Reported measurements

formula, source, cell volume V
"ZrNCl (R-3m, hexagonal axes, 18 atoms per cell, diffraction)", measured, "311.3 Å³, or 17.29 Å³ per atom"
"Gd2CoGa8 (Ho2CoGa8 type, P4/mmm, Z = 1)", measured, "201.5 Å³, or 18.32 Å³ per atom"
"TbCo9Si4 (I4/mcm, 56 atoms per cell, diffraction)", measured, "695.9 Å³, or 12.43 Å³ per atom"
"Cu2S (P43212, 12 atoms per cell, diffraction)", measured, "180.2 Å³, or 15.02 Å³ per atom"
"PbO (α-PbO litharge, tetragonal, P4/nmm, 4 atoms per cell)", measured, "79.57 Å³, or 19.89 Å³ per atom"
"USb2 (tetragonal anti-Cu2Sb type, P4/nmm, Z = 2, 300 K, powder X-ray diffraction)", measured, "161.2 Å³, or 26.87 Å³ per atom"
"NaAuF4 (I4/mcm, Z = 4, powder diffraction)", measured, "333.7 Å³, or 13.90 Å³ per atom"
"C13H23N3O3 (P1, 42 atoms per cell, 293 K, diffraction)", measured, "373.4 Å³, or 8.89 Å³ per atom"